HfTa₂SnH₂ (P4₂/mmc), element: H | a learned potential, harmonic, at constant volume, on a structure that the potential relaxed and DFT didn't | harmonic heat capacity at 298 K by a learned potential 100.2 J/(mol K)
rock salt rubidium bromide (RbBr), under an applied pressure of 4.5 GPa | PBE | heat capacity at constant pressure at 300 K 49.68 J/(mol K) | entropy at 298.15 K 96.46 J/(mol K) [experiment: RbBr (Fm-3m) at ambient pressure: standard entropy 109.96 J/(mol K) (298 K); RbBr (fcc, Fm-3m) at ambient pressure: heat capacity 52.8 J/(mol K) (298 K)]
KNaSe (Pnma), element: K | a learned potential, harmonic, at constant volume, on a structure that the potential relaxed and DFT didn't | harmonic heat capacity at 298 K by a learned potential 72.3 J/(mol K)
rhombohedral Al4C3 (R-3m), at 10 GPa | PET-OMAD-S (machine-learned potential) | lowest optical phonon at the zone centre (negative if imaginary) 155.6 cm⁻¹ | mean linear thermal expansion coefficient at 300 K 4.446 10⁻⁶/K | thermal expansion coefficient across the c axis at 300 K 4.246 10⁻⁶/K | thermal expansion coefficient along the c axis at 300 K 4.845 10⁻⁶/K | mean Grüneisen parameter at 300 K 1.082 | heat capacity at constant pressure at 300 K 112.70 J/(mol K) [experiment: Al4C3 (R-3m) at ambient pressure: heat capacity 116.1 J/(mol K) (298.15 K)]
akimotoite (MgSiO3) (R-3), at 9 GPa | PET-OMAD-S (machine-learned potential) | lowest optical phonon at the zone centre (negative if imaginary) 299.4 cm⁻¹ | mean linear thermal expansion coefficient at 300 K 5.244 10⁻⁶/K | thermal expansion coefficient across the c axis at 300 K 5.298 10⁻⁶/K | thermal expansion coefficient along the c axis at 300 K 5.136 10⁻⁶/K | mean Grüneisen parameter at 300 K 1.227 | heat capacity at constant pressure at 300 K 77.65 J/(mol K) [experiment: MgSiO3 (Pbca) at ambient pressure: Grüneisen parameter 1.05 (single crystal, 295 K); MgSiO3 (R-3) at ambient pressure: linear thermal expansion coefficient 8.13 10⁻⁶/K (298 to 876 K, X-ray cell volumes); MgSiO3 (ilmenite, R-3) at ambient pressure: linear thermal expansion coefficient 10 10⁻⁶/K (along c, 298 to 876 K), heat capacity 78 J/(mol K) (300 K)]
MgPo (magnesium polonide) (P6₃mc) | r2SCAN, harmonic | ratio of the lowest phonon gap's upper edge to its lower by r2SCAN (1 if there is no gap) 2.34 | zero-point energy by r2SCAN 25.6 meV per atom | vibrational entropy at 298 K by r2SCAN 86.0 J/(mol K)
hexagonal close-packed elemental silver (Ag) | PET-OMAD-S (machine-learned potential) | lowest optical phonon at the zone centre (negative if imaginary) 75.69 cm⁻¹ | mean linear thermal expansion coefficient at 300 K 12.43 10⁻⁶/K | thermal expansion coefficient across the c axis at 300 K 42.17 10⁻⁶/K | thermal expansion coefficient along the c axis at 300 K -47.06 10⁻⁶/K | mean Grüneisen parameter at 300 K 1.765 | heat capacity at constant pressure at 300 K 24.76 J/(mol K) [experiment: Ag (Fm-3m): linear thermal expansion coefficient 19.7 10⁻⁶/K, linear thermal expansion coefficient 19 10⁻⁶/K (298 K), linear thermal expansion coefficient 19.3 10⁻⁶/K (273 to 373 K), Grüneisen parameter 2.4 (300 K, nominal value), heat capacity 25.2 J/(mol K) (293 K, purest)]
B1 lithium chloride (LiCl) | LDA | mean linear thermal expansion coefficient at 300 K 35.84 10⁻⁶/K | mean Grüneisen parameter at 300 K 1.806 | heat capacity at constant pressure at 300 K 48.00 J/(mol K) | entropy at 298.15 K 54.62 J/(mol K) [experiment: linear thermal expansion coefficient 44 10⁻⁶/K (rocksalt, 293 K), Grüneisen parameter 1.639 (rock salt, 300 K), heat capacity 48 J/(mol K) (298.15 K, evaluated compilation), standard entropy 59.3 J/(mol K) (powder, 298.15 K, low-temperature calorimetry)]
TiO2-II (Pbcn) | r2SCAN, harmonic, at constant volume | harmonic heat capacity at 298 K by r2SCAN 55.2 J/(mol K) [experiment: TiO2 (rutile, P42/mnm): heat capacity 56.48 J/(mol K) (298.15 K)]
FrAlSiO₄ (F-43m), temperature: 300 | self-consistent phonons (a learned potential corrected by r2SCAN, on DFT's structure as the potential relaxed it when warm) | vibrational free energy at 300 K by SCPH in a potential corrected to r2SCAN 52.0 meV per atom | vibrational entropy at 300 K by SCPH in a potential corrected to r2SCAN 137.2 J/(mol K) | temperature from which it is stable by SCPH in a potential corrected to r2SCAN 0.0 K
KAgBi₂S₄ (R-3m) | PBEsol, harmonic, at constant volume | harmonic heat capacity at 298 K by PBEsol 191.2 J/(mol K)
AgCuAl (F-43m) | PET-OMAD-S (machine-learned potential) | lowest optical phonon at the zone centre (negative if imaginary) 175.0 cm⁻¹ | mean linear thermal expansion coefficient at 300 K 15.22 10⁻⁶/K | mean Grüneisen parameter at 300 K 1.821 | heat capacity at constant pressure at 300 K 72.33 J/(mol K) | entropy at 298.15 K 108.99 J/(mol K)